Simulation summary

Compound & Space group & Case & measured & Functional & Mean atomic volume [A^3/atom] \\
\hline
Sr$_{2}$Pt$_{8}$Ge & Amm2, orthorhombic & - & - & r2SCAN & 19.1 \\
Ti$_{6}$In$_{2}$N & P-3m1, trigonal & at p = 1.5 GPa & - & HSE06 & 15.9 \\
CdSnO2 & Pmm2 & at 16 GPa & - & rVV10 & 13.6 \\
CuIn$_{4}$ & P4/mmm, tetragonal & - & - & r2SCAN & 23.9 \\
TeBr$_{3}$ & Cm, monoclinic & at p = 1.5 GPa & - & HSE06+D3 & 31.8 \\
Ga2SiO5 & Pnma & - & - & r2SCAN & 11.2 \\
ScRu$_{2}$GeP & I4mm, tetragonal & - & - & TM & 15.6 \\
BaCaSiO$_{4}$ & Pnma, orthorhombic & - & BaCaSiO4 (P63mc): volume = 13.17 Å³/atom (diffraction) & HSE06 & 16.3 \\